Calculated properties

| crystal | symmetry | case | functional | remark | result | experiment |
|---|---|---|---|---|---|---|
| Li₃Mg₃Pd₃Si₂P | Imm2 | - | r2SCAN | - | volume 14.2 Å³/atom | - |
| MgZn2MoN4 | I-42m | - | r2SCAN | - | energy above hull 12 meV/atom; cohesive energy 4.24 eV/atom; density 5.18 g/cm³ | - |
| ScNbNi₆ | Pmm2 | - | r2SCAN | - | formation energy -0.31 eV/atom | - |
| La₂ZnGa | P4/mmm | - | r2SCAN | - | mean Bader charge (La) 1.17 e; mean Bader charge (Zn) -1.02 e; mean Bader charge (Ga) -1.32 e | - |
| Mn5Co6Ge | Immm | - | r2SCAN | - | nearest neighbours (Co–Ge) 2.46 Å; nearest neighbours (Mn–Co) 2.46 Å | - |
| MnFeGe | Pnma | - | r2SCAN | - | field gradient Vzz (Ge) 5.83 ×10²¹ V/m²; field gradient's asymmetry (Ge) 0.59; quadrupole coupling size (Ge) 27.6 MHz; highest NQR line (Ge) 4.47 MHz | - |
| Sr₂AuN | Cmcm | Al at infinite dilution | r2SCAN | it replaces Sr | heat of solution at saturation 1.03 eV; change of volume -22.0 Å³ per solute atom | - |
| CoRuP | Pnma | - | r2SCAN | - | nearest neighbours (Co–P) 2.19 Å; nearest neighbours (Ru–P) 2.31 Å | - |
| K₂Sr₂PuO₆ | C2/m | - | r2SCAN+U | - | formation energy -2.64 eV/atom | - |
| BaPt4Sn12 | Im-3 | - | r2SCAN | metallic, and in good metals electrons carry most of the heat | bulk over shear modulus 4.49; longitudinal sound speed 3.45 km/s; transverse sound speed 1.43 km/s; mean sound speed 1.62 km/s; Debye temperature 164 K; minimum lattice thermal conductivity 0.41 W/(m K) | - |
| CrFe₂Ni | I-4m2 | - | r2SCAN | - | mean Bader charge (Cr) 0.62 e; mean Bader charge (Fe) -0.01 e; mean Bader charge (Ni) -0.60 e | - |
| La₂Cu₂O₅ | Pbam | - | r2SCAN | - | volume 12.4 Å³/atom | volume = 12.53 Å³/atom (diffraction) |
| Co₃₂Ge₈Si₂₄B | Cm | ISPIN = 1 | r2SCAN | - | volume 11.7 Å³/atom | - |
| Fe₆CoPd₃Ni₂ | P4mm | lithium atom occupying a palladium lattice site (Li(Pd)) (site 2 of 3), doped with 16.7% lithium | BEEF-vdW | - | density of states within about 0.4 eV of the Fermi level 0.850 states/eV per atom; spin polarisation near the Fermi level -59.70 %; net spin moment of the cell 39.75 μB; largest spin moment on one atom 2.803 μB | - |
| La3BeTiS7 | P63 | - | r2SCANh | the magnetic order is undecided | net magnetic moment 0.00 μB/atom | - |
| dititanium trioxide (Ti₂O₃) | C2/m | spin-orbit: if heavy | linear response in r2SCAN | - | electron-phonon coupling λ 0.47 | - |
| C₁₆H₃₀N₂O₄ | C2 | - | r2SCAN+rVV10 shifted to the HSE06 gap | - | refractive index at 589 nm (at 25° from a) 1.55; refractive index at 589 nm (along b) 1.57; refractive index at 589 nm (at 12° from c) 1.61 | - |
| FeCo₆Al₅ | Cmmm | - | r2SCAN | - | net magnetic moment 0.00 μB/atom | - |
| Ta3SBr7 | Cm | +3% uniaxial strain along [010] | r2SCAN+D3(BJ) | - | lattice constant a 12.18 Å; lattice constant b 7.300 Å; lattice constant c 8.768 Å; density 6.728 g/cm³; mean distance to the nearest neighbour 2.555 Å; shortest distance from Ta to its first shell of neighbours 2.391 Å | - |
| YPd₃O₆ | Cmmm | - | r2SCAN | - | resistivity times mean free path along worst axis 595 ×10⁻¹⁶ Ω m² | - |
| Ti₂Fe₃P₂ | R3m | in the unit cell of Ti₂Ru₃P₂ | PET-OMat-S (machine-learned potential) | - | lowest optical phonon at the zone centre (negative if imaginary) 110.7 cm⁻¹ | - |
| CuCm₃SnS₇ | P6₃ | - | r2SCAN | - | energy above hull 0.0 meV/atom; cohesive energy 4.87 eV/atom; density 7.13 g/cm³; net moment 7 μB per formula unit; formation energy with spin-orbit coupling -1.582 eV/atom | - |
| ZnGaAlO₄ | Imma | vacant gallium site (Va(Ga)) | r2SCAN with HSE06 band edges | - | unpaired electrons (charge -2) 1; unpaired electrons (charge -3) 0.00 | - |
| Cu₄ZnAl | C2/m | - | PBEsol | - | lattice constant a 8.278 Å; lattice constant b 3.478 Å; lattice constant c 5.331 Å; density 7.923 g/cm³; mean distance to the nearest neighbour 2.544 Å; β of the conventional cell 108.8 ° | - |